In the laboratory, Rb8ThMo6O24 (C2/c, Z = 4, 293 K, diffraction) shows a unit cell volume of 2823 Å³.
In the laboratory, EuZnSbF (P4/nmm, Z = 2, powder) shows a unit cell volume of 173 Å³.
According to lab measurements, C7H10O4S2 (Cc, Z = 4, 298 K, diffraction) has a unit cell volume of 981.6 Å³.
According to lab measurements, CdGa2S4 (I-4, 14 atoms per cell) has a unit cell volume of 313.7 Å³.
In the laboratory, C12H8ClCuNO (P-1, 48 atoms per cell, 293 K, diffraction) shows a unit cell volume of 498.8 Å³.
In the laboratory, PbTiO3 (tetragonal, P4mm, Z = 1, 298 K) shows a unit cell volume of 63.3 Å³.
According to lab measurements, HfMnGe (P-62m, 9 atoms per cell) has a unit cell volume of 147.8 Å³.
According to lab measurements, H10SO8 (P-421c, Z = 2, diffraction) has a unit cell volume of 355.6 Å³.